Calculated properties

We ran r2SCAN on V2S (space group P4/nmm) and found that its bulk modulus K is 65 GPa.

We ran r2SCAN+rVV10 on Ba₂AgAs (space group R3̄m) and found that its bulk modulus K is 24 GPa.

When antimony selenobromide (space group P6₃mc) is calculated with rev-vdW-DF2, the bulk modulus K is 24 GPa.

When C₂₆H₂₄N₂O₄ (space group P1̄) is calculated with r2SCAN+rVV10, the bulk modulus K is 13 GPa.

We ran r2SCAN+U on sillenite-type Bi₁₂VO₂₀ and found that its bulk modulus K is 52 GPa.

We ran r2SCAN on α-zirconium (space group P6₃/mmc) and found that its bulk modulus K is 95 GPa. Experiment gives Zr (P63/mmc) a bulk modulus of 91 GPa (hexagonal).

When Sr₂VF₇ (space group P2₁/c) is calculated with r2SCAN+U, the bulk modulus K is 81 GPa.

When BaSrPdAg (space group C2) is calculated with r2SCAN, the bulk modulus K is 32 GPa.

We ran r2SCAN+rVV10 on paraelectric antimony sulfoiodide (space group Pnma) and found that its bulk modulus K is 22 GPa.

When Fe₄NiAl₅ (space group Pmmm) is calculated with r2SCAN, the bulk modulus K is 118 GPa.

When La₂IrPd (space group Amm2) is calculated with r2SCAN, the bulk modulus K is 84 GPa.

When TiNbRu (space group Cmcm) is calculated with r2SCAN, the bulk modulus K is 207 GPa.

We ran PBEsol on fcc copper and found that its bulk modulus K is 169 GPa. When Cu (Fm-3m) is measured, the bulk modulus is 137.1 GPa (300 K, ultrasonic pulse-echo).

When Mg₂Ir₅B₂P (space group P4/mbm) is calculated with r2SCAN, the bulk modulus K is 247 GPa.

When Ti₂PdAuGa₄ (space group Amm2) is calculated with MACE-MPA-0 (machine-learned potential) (remark: doubtful: it relaxed to a cell whose proportions differ from the given one's by over 8%), the bulk modulus K is 122 GPa.

When CaZnBi₂ (space group I4/mmm) is calculated with r2SCAN+rVV10, the bulk modulus K is 42 GPa.

We ran r2SCAN on Sc₃Pd₂Zn₃ (space group P6̄2m) and found that its bulk modulus K is 93 GPa.

We ran r2SCAN on Y₄AsPS₂ (space group P2/m) and found that its bulk modulus K is 90 GPa.

We ran SevenNet-l3i5 (machine-learned potential) on Fe₃Pt₂Ni (space group P3m1) and found that its bulk modulus K is 284 GPa.

When La₂Ni₉Ga (space group Cmmm) is calculated with r2SCAN, the bulk modulus K is 143 GPa.

When TaAs (space group Cmcm) is calculated with SevenNet-0 (machine-learned potential), the bulk modulus K is 183 GPa.

When Sb2S2Se (space group R-3m) is calculated with rev-vdW-DF2, the bulk modulus K is 37 GPa.

We ran MACE-MPA-0 (machine-learned potential) on Mg₂ZnS₂Se (space group Cmc2₁) and found that its bulk modulus K is 54 GPa.

When lithium gallium nitride (space group Ia3̄) is calculated with r2SCAN, the bulk modulus K is 108 GPa.

We ran r2SCAN on LiV2Cr2Co2B12 (space group Immm) (no spin) and found that its bulk modulus K is 277 GPa.

When C₅H₁₂Br₃Cu₂N (space group P1̄) is calculated with r2SCAN+rVV10, the bulk modulus K is 16 GPa.

We ran r2SCAN on CaSc₃O₅ (space group Cmcm) and found that its bulk modulus K is 165 GPa.

We ran r2SCAN+rVV10 on Ba2LaGaS5 (space group P-1) and found that its bulk modulus K is 40 GPa.

We ran r2SCAN+rVV10 on Zn₂BeSe₃ (space group I4̄m2) and found that its bulk modulus K is 72 GPa.

We ran r2SCAN on ZnGa₅O₈ (space group F4̄3m) and found that its bulk modulus K is 189 GPa.

We ran r2SCAN+rVV10 on La₂YInO (space group P4/mmm) and found that its bulk modulus K is 76 GPa.

When HfTaCr₄ (space group F4̄3m) is calculated with r2SCAN, the bulk modulus K is 231 GPa.